Simulation summary

## Ru (0001) on Ti2N (111)
r2SCAN+rVV10 results
remark: this method failed its lab check
work of separation (WoS): 3.96 J m⁻²
work of adhesion W_ad (at most 2γ_metal): 3.96 J m⁻²
equilibrium contact angle: 77 °

## Mg3Cd3Se2Te4 (P3m1), -0.5% biaxial strain in the (0001) plane
DFT-r2SCAN results
volume per atom: 31.8 Å³ per atom

## Cd4ZnTe5 (R3m, rhombohedral), neutral Zn vacancy, zinc-rich environment
r2SCAN+rVV10 results
formation energy E_f: 2.55 eV

## AgAsSeS (1 0 0) surface (Pm, monoclinic), S-terminated, with As beneath and, on the other side, Ag-terminated, with Se beneath
DFT-r2SCAN results
avg. surface energy γ_s: 0.27 J m⁻²
mean direction-averaged surface stress (tensile positive): -0.4 N/m

## CuZn2Ta2O8 (C2/c, monoclinic)
r2SCAN+U results
energy above the ground-state hull: 33 meV atom⁻¹
mass density: 7.80 g/cm³
DFT+SOC formation energy: -2.356 eV/atom

## CsRbBr2 (R-3m, rhombohedral), pressurized to 3 GPa
DFT-PBEsol results
lowest optical-branch frequency at the BZ center (negative for an imaginary mode): 72.73 cm-1
⟨ε_∞⟩: 2.874
directionally averaged long-wavelength refractive index: 1.695
optical birefringence (extraordinary minus ordinary): 0.007

## cubic ScNiSb (110) grown on orthorhombic GeS (001)
r2SCAN+rVV10 with HSE06 band edges results
VBO (film relative to the substrate): 0.48 eV
CBO (film relative to the substrate): -0.85 eV

## Cd2SiTe4 (I-42m)
GAM results
computed VBM–CBM gap: 1.14 eV

## CoIn2 (Fddd, orthorhombic)
DFT-r2SCAN results
volume per atom: 18.0 Å³ per atom
expt.: volume = 18.46 Å³/atom (diffraction)

## WTeCl4 (P-1)
PET-OMAD-S+D3(BJ) (machine-learned potential) results
lowest optical-branch frequency at the BZ center (negative for an imaginary mode): 43.89 cm-1

## Li8TaNb7O24 (R3), Mg on Li's site, site 9b at 0.17 0.83 0.33, in the growth that favours it most
r2SCAN with HSE06 band edges results
remark: further charges may be stable
E_form (E_F at midgap): -1.41 eV

## LaRh5As2 (Immm, orthorhombic)
DFT-r2SCAN results
DOS(E_F): 0.56 per eV per atom